With r2SCAN+rVV10, we obtain for a-HfTiLaOx (Hf:Ti:La = 65:19:16) (remark: a learned potential made the glass) a specific heat capacity in the harmonic approximation at 100 K of 0.134 J/(g K), a specific heat capacity in the harmonic approximation at 150 K of 0.198 J/(g K), a specific heat capacity in the harmonic approximation at 200 K of 0.248 J/(g K), a specific heat capacity in the harmonic approximation at 250 K of 0.285 J/(g K), a specific heat capacity in the harmonic approximation at room temperature of 0.313 J/(g K) and a specific heat capacity in the harmonic approximation at 400 K of 0.347 J/(g K).
Calculations on TeO3 (R-3c) with GW (G0W0 from r2SCAN) yield a computed VBM–CBM gap of 3.36 eV. As measured, it has an optical gap of 3.1 eV (at an unstated temperature, by diffuse reflectance).
With DFT-r2SCAN, we obtain for Al4 As1 Ga2 Sb5 (P3m1) an incompressibility of 58 GPa.
With r2SCAN+rVV10, we obtain for a self-trapped electron in GaGeTe (R-3m) (remark: no self-trapped carrier was found) a self-trapping energy E_ST of 0.00 eV.
With DFT-HSE06, we obtain for the V_Mo-H_i complex in 2H-MoS2 (P63/mmc) a binding energy (Fermi level at the valence band maximum, positive means attraction) of 1.45 eV, a binding energy (Fermi level in the middle of the gap, positive means attraction) of 2.00 eV and a binding energy (neutral defects, positive means attraction) of 2.39 eV.
Calculations on Nb2 O11 P2 Sr1 (R-3m) with DFT-r2SCAN yield a formation energy from the elements of -2.82 eV per atom.
With DFT (LDA), we obtain for Al2 S5 Se1 Zn3 (R3) a hole effective mass (harmonic mean over directions) of 1.192 m_0.
With GW (G0W0 from r2SCAN), we obtain for silver aluminum oxide (AgAlO2) (Pna21) a Z factor at the valence band edge of 0.76 and a spectral weight of the quasiparticle peak at the CBM of 0.82.
Calculations on intermetallic YMgAg4Al2 (R-3m) with DFT-r2SCAN yield an electric field gradient V_zz at Y of -2.12 ×10²¹ V/m², an EFG asymmetry (Y) of 0.00, an electric field gradient V_zz at Mg of 0.19 ×10²¹ V/m², an EFG asymmetry (Mg) of 0.00, an abs(C_Q) for Mg of 0.930 MHz and a highest ν_NQR(Mg) of 0.279 MHz.
Calculations on orthorhombic ZnGeN2 with DFT-r2SCAN yield an electron-phonon contribution to the band gap temperature coefficient at room temperature (fixed lattice) of -0.29 meV/K, a fixed-lattice el-ph contribution to ΔE_g(ZPR) of -197 meV and an electron-phonon renormalization of the band gap at room temperature (fixed lattice) of -242 meV.
Calculations on intermetallic K2CaBi2 (P4/mbm) with r2SCAN+rVV10 yield a computed VBM–CBM gap of 0.32 eV.
With r2SCAN+U, we obtain for manganese vanadium oxide (MnV2O6) (C2/c) (T = 300 K) a phonon thermal conductivity in the a direction inside one 100 nm grain of 1.9 W m-1 K-1, a lattice contribution to the thermal conductivity along b within one grain of size 100 nm of 1.9 W m-1 K-1 and a κ_L along c in a single 100 nm grain of 3.3 W m-1 K-1.
Calculations on ZrZn (Pm-3m) with DFT-r2SCAN yield a T_c (μ* = 0.10) of 0.00 K and a T_c (μ* = 0.16) of 0.00 K.
With DFT-r2SCAN, we obtain for ordered Hf0.75Ti0.25Si (Pm) a second-order elastic constant C44 of 153 GPa, a second-order elastic constant C55 of 101 GPa, a second-order elastic constant C66 of 89.0 GPa, a second-order elastic constant C15 of -4.6 GPa, a second-order elastic constant C25 of 2.3 GPa and a second-order elastic constant C35 of -5.0 GPa.
With r2SCAN+rVV10, we obtain for silver copper bromide (Ag2CuBr3) (P3m1) a hole effective mass in the ab plane of 1.3 m_0.
Calculations on calcium europium gold nitride (CaEuAuN) (Cmcm) with DFT-r2SCAN yield a saturation magnetization of 0.98 T and a spin polarization at the Fermi level of 87 %.
Calculations on As_Ga in WZ GaAs with r2SCAN with HSE06 band edges (remark: further charges may be stable) yield a luminescence band width at room temperature for capture of an electron by the defect with charge +1 of 0.21 eV.
With DFT-HSE06, we obtain for MnInSnCl5 (C2/c) a maximum absolute local magnetic moment on Mn (atomic-sphere integration) of 4.35 μ_B.
With r2SCAN with spin–orbit coupling, we obtain for hole carriers in yttrium gallium sulfide (Y3GaS6) (Cmc21) a largest ratio of power factor to scattering time at room temperature with a thermopower of at least 100 μV/K in magnitude of 9.4 ×10¹⁰ W/(m K² s).
With DFT-HSE06, we obtain for strontium cadmium technetium oxide (Sr2CdTcO6) (P-1) a computed VBM–CBM gap of 1.24 eV.
With DFT-r2SCAN, we obtain for Mg3P2 (Ia-3) a mean linear CTE at room temperature of 9.5 10⁻⁶/K, an average linear thermal expansion coefficient between 300 and 1000 K of 10.6 10⁻⁶/K, a mean linear CTE at room temperature (full QHA) of 9.8 10⁻⁶/K, a thermodynamic Gruneisen parameter (300 K) of 1.02, a thermal pressure slope α_V·K_T at room temperature of 1.7 MPa/K and a zero-point volume expansion of 0.69 % of volume.
With r2SCAN+rVV10, we obtain for the TiAl (101) (P4/mmm)/GaPO4 (10-12) (P3121) interface, coincidence cell 2 (remark: this method failed a lab check: work of separation) a work of separation of 2.11 J/m².
With DFT-r2SCAN, we obtain for molybdenum oxide (MoO3) (P63/m) a F_vib(50 K) of 76 meV per atom, a F_vib(100 K) of 74 meV per atom, a F_vib(200 K) of 64 meV per atom, a F_vib(298 K) of 47 meV per atom, a F_vib(600 K) of -39 meV per atom and a F_vib(1000 K) of -207 meV per atom.
Calculations on intermetallic Sr2PtIn3Ga4 (P-4m2) with DFT-PBEsol (remark: without LO-TO splitting) yield a highest-frequency Γ mode without LO–TO splitting of 205 cm^-1.